Compound, Symmetry, System, Functional, Result, experiment
PbBaSSe, "R3m, no. 160", "neutral Pb_i, 28-atom simulation cell", HSE06@PBE, computed gap between filled and empty levels 0.990 eV, -
ScOF (scandium oxyfluoride), "Pmmn, no. 59", -, HSE06+D3, volume 11.5 Å³/atom, ScOF (P21/c): volume 11.46 Å³/atom (diffraction)
In2CdSiP4, "I-42m, no. 121", -, "r2SCAN, of the electrons alone, at long wavelengths", refractive index 3.102; birefringence 0.020, -
Al2GaPAs2, "P3m1, no. 156", -, PET-OMat-S (machine-learned potential), mean lattice thermal conductivity at 300 K 29.91 W/(m K); lattice thermal conductivity across the c axis at 300 K 33.87 W/(m K); lattice thermal conductivity along the c axis at 300 K 21.98 W/(m K); mean lattice thermal conductivity at 300 K with a single isotope of each element 30.23 W/(m K), -